Simulation summary

According to r2SCAN meta-GGA, Pt2Pd (space group I4/mmm) has an energy above the convex hull of 14 meV atom⁻¹, a cohesive energy of 5.17 eV/atom, a total density of states (TDOS) at EF of 1.55 per eV per atom, a band value of the electronic specific heat coefficient of 10.98 mJ/(mol K²), a ρ of 18.13 g/cm^3 and a ΔHf (incl. SOC) of -0.028 eV/atom.
At the r2SCAN meta-GGA level, Ag6Zn7 (space group R-3m) shows an energy above the convex hull of 0.0 meV atom⁻¹, a cohesive energy of 2.17 eV/atom, a total density of states (TDOS) at EF of 0.22 per eV per atom, a band value of the electronic specific heat coefficient of 6.8 mJ/(mol K²) and a ρ of 9.16 g/cm^3.
According to r2SCAN meta-GGA, Sn3In3RhNi5 (space group Pmm2) has an energy above the convex hull of 34 meV atom⁻¹, a cohesive energy of 4.06 eV/atom, a total density of states (TDOS) at EF of 0.52 per eV per atom, a band value of the electronic specific heat coefficient of 14.8 mJ/(mol K²), a ρ of 8.70 g/cm^3 and a ΔHf (incl. SOC) of -0.255 eV/atom.
At the r2SCAN meta-GGA level, CFTS (Cu2FeSnS4) (space group P-42m) shows an energy above the convex hull of 19 meV atom⁻¹, a cohesive energy of 3.92 eV/atom, a total density of states (TDOS) at EF of 0.013 per eV per atom, a band value of the electronic specific heat coefficient of 0.24 mJ/(mol K²), a ρ of 4.54 g/cm^3 and a ΔHf (incl. SOC) of -0.476 eV/atom. Experiment gives Cu2FeSnS4 (I-42m) a formation enthalpy of -417.3 kJ/mol, or -0.5406 eV/atom (298.15 K, calorimetry of reaction from binary sulfides). Experiment gives Cu2FeSnS4 (stannite, I-42m) a density of 4.4 g/cm³.
According to r2SCAN meta-GGA, GaNi4Y2Ge3 (space group P-4m2) has an energy above the convex hull of 0.0 meV atom⁻¹, a cohesive energy of 4.85 eV/atom, a total density of states (TDOS) at EF of 0.54 per eV per atom, a band value of the electronic specific heat coefficient of 12.7 mJ/(mol K²) and a ρ of 7.38 g/cm^3.
At the r2SCAN meta-GGA level, Ni5MnSi (space group P4/mmm) shows an energy above the convex hull of 119 meV atom⁻¹, a cohesive energy of 4.68 eV/atom, a total density of states (TDOS) at EF of 0.77 per eV per atom, a band value of the electronic specific heat coefficient of 12.67 mJ/(mol K²) and a ρ of 7.73 g/cm^3.
According to r²SCAN+rVV10, ReNa3Br2Cl6 (space group C2/m) has an energy above the convex hull of 88 meV atom⁻¹, a cohesive energy of 3.19 eV/atom, a total density of states (TDOS) at EF of 0.27 per eV per atom, a band value of the electronic specific heat coefficient of 7.6 mJ/(mol K²), a ρ of 3.35 g/cm^3 and a ΔHf (incl. SOC) of -1.332 eV/atom.
At the r2SCAN meta-GGA level, Mo3V3Ti (space group P-1) shows an energy above the convex hull of 40 meV atom⁻¹, a cohesive energy of 5.16 eV/atom, a total density of states (TDOS) at EF of 0.99 per eV per atom, a band value of the electronic specific heat coefficient of 16.38 mJ/(mol K²) and a ρ of 7.88 g/cm^3.
At the r2SCAN meta-GGA level, LaGa4 (space group Imma) shows an energy above the convex hull of 82 meV atom⁻¹, a cohesive energy of 3.53 eV/atom, a total density of states (TDOS) at EF of 0.42 per eV per atom, a band value of the electronic specific heat coefficient of 4.90 mJ/(mol K²) and a ρ of 6.73 g/cm^3.
According to r2SCAN meta-GGA, LaPdAl5 (space group P4/mmm) has an energy above the convex hull of 122 meV atom⁻¹, a cohesive energy of 4.19 eV/atom, a total density of states (TDOS) at EF of 0.35 per eV per atom, a band value of the electronic specific heat coefficient of 5.81 mJ/(mol K²) and a ρ of 4.61 g/cm^3.
According to r2SCAN meta-GGA, Ga3PtMg3Ge2 (space group P-62m) has an energy above the convex hull of 7 meV atom⁻¹, a cohesive energy of 3.40 eV/atom, a total density of states (TDOS) at EF of 0.17 per eV per atom, a band value of the electronic specific heat coefficient of 3.51 mJ/(mol K²), a ρ of 6.53 g/cm^3 and a ΔHf (incl. SOC) of -0.391 eV/atom.
According to r2SCAN meta-GGA, Zr6GeBi2 (space group P-62m) has an energy above the convex hull of 0.0 meV atom⁻¹, a cohesive energy of 5.32 eV/atom, a total density of states (TDOS) at EF of 0.31 per eV per atom, a band value of the electronic specific heat coefficient of 6.48 mJ/(mol K²), a ρ of 8.44 g/cm^3 and a ΔHf (incl. SOC) of -0.567 eV/atom.
According to r2SCAN meta-GGA, ZnAgTi2 (space group P4/mmm) has an energy above the convex hull of 60 meV atom⁻¹, a cohesive energy of 3.53 eV/atom, a total density of states (TDOS) at EF of 0.58 per eV per atom, a band value of the electronic specific heat coefficient of 5.48 mJ/(mol K²) and a ρ of 6.88 g/cm^3.
At the r2SCAN meta-GGA level, AuFe2Sc8 (space group C2/m) shows an energy above the convex hull of 162 meV atom⁻¹, a cohesive energy of 4.17 eV/atom, a total density of states (TDOS) at EF of 0.68 per eV per atom, a band value of the electronic specific heat coefficient of 17.7 mJ/(mol K²), a ρ of 4.80 g/cm^3 and a ΔHf (incl. SOC) of -0.088 eV/atom.
At the r2SCAN meta-GGA level, InPd9Cr2 (space group P4/mmm) shows an energy above the convex hull of 10 meV atom⁻¹, a cohesive energy of 4.12 eV/atom, a total density of states (TDOS) at EF of 1.04 per eV per atom, a band value of the electronic specific heat coefficient of 29.4 mJ/(mol K²) and a ρ of 10.75 g/cm^3.
At the r2SCAN meta-GGA level, SnZnAg2Sr (space group Imm2) shows an energy above the convex hull of 73 meV atom⁻¹, a cohesive energy of 2.75 eV/atom, a total density of states (TDOS) at EF of 0.30 per eV per atom, a band value of the electronic specific heat coefficient of 3.55 mJ/(mol K²), a ρ of 6.91 g/cm^3 and a ΔHf (incl. SOC) of -0.299 eV/atom.
At the r²SCAN+rVV10 level, cubic potassium hexabromoiridate(IV) (K2IrBr6) shows an energy above the convex hull of 8 meV atom⁻¹, a cohesive energy of 3.12 eV/atom, a total density of states (TDOS) at EF of 0.52 per eV per atom, a band value of the electronic specific heat coefficient of 10.98 mJ/(mol K²), a ρ of 4.74 g/cm^3 and a ΔHf (incl. SOC) of -1.096 eV/atom.
According to r2SCAN meta-GGA, Pt3Ag2Se8 (space group C2/m) has an energy above the convex hull of 87 meV atom⁻¹, a cohesive energy of 3.57 eV/atom, a total density of states (TDOS) at EF of 0.44 per eV per atom, a band value of the electronic specific heat coefficient of 13.4 mJ/(mol K²), a ρ of 7.99 g/cm^3 and a ΔHf (incl. SOC) of -0.261 eV/atom.
At the r2SCAN meta-GGA level, Cu14NiMn (space group Amm2) shows an energy above the convex hull of 38 meV atom⁻¹, a cohesive energy of 3.90 eV/atom, a total density of states (TDOS) at EF of 0.30 per eV per atom, a band value of the electronic specific heat coefficient of 11.2 mJ/(mol K²) and a ρ of 9.00 g/cm^3.
According to r²SCAN+rVV10, HfCe3K4Se8 (space group R-3m) has an energy above the convex hull of 41 meV atom⁻¹, a cohesive energy of 4.67 eV/atom, a total density of states (TDOS) at EF of 0.46 per eV per atom, a band value of the electronic specific heat coefficient of 17.4 mJ/(mol K²), a ρ of 4.88 g/cm^3 and a ΔHf (incl. SOC) of -1.857 eV/atom.
According to r2SCAN meta-GGA, GaIn2Au (space group R3m) has an energy above the convex hull of 135 meV atom⁻¹, a cohesive energy of 2.86 eV/atom, a total density of states (TDOS) at EF of 0.34 per eV per atom, a band value of the electronic specific heat coefficient of 3.20 mJ/(mol K²), a ρ of 8.80 g/cm^3 and a ΔHf (incl. SOC) of -0.107 eV/atom.
At the r2SCAN meta-GGA level, Hf3TaZn2 (space group P4/mmm) shows an energy above the convex hull of 59 meV atom⁻¹, a cohesive energy of 5.12 eV/atom, a total density of states (TDOS) at EF of 0.72 per eV per atom, a band value of the electronic specific heat coefficient of 10.14 mJ/(mol K²), a ρ of 12.57 g/cm^3 and a ΔHf (incl. SOC) of -0.127 eV/atom.
According to r2SCAN meta-GGA, Ru6VNb5 (space group Immm) has an energy above the convex hull of 2 meV atom⁻¹, a cohesive energy of 6.53 eV/atom, a total density of states (TDOS) at EF of 0.62 per eV per atom, a band value of the electronic specific heat coefficient of 17.4 mJ/(mol K²) and a ρ of 10.12 g/cm^3.
At the r2SCAN meta-GGA level, HfLi2AsP (space group P3m1) shows an energy above the convex hull of 3 meV atom⁻¹, a cohesive energy of 4.18 eV/atom, a total density of states (TDOS) at EF of 0.04 per eV per atom, a band value of the electronic specific heat coefficient of 0.45 mJ/(mol K²), a ρ of 5.65 g/cm^3 and a ΔHf (incl. SOC) of -1.025 eV/atom.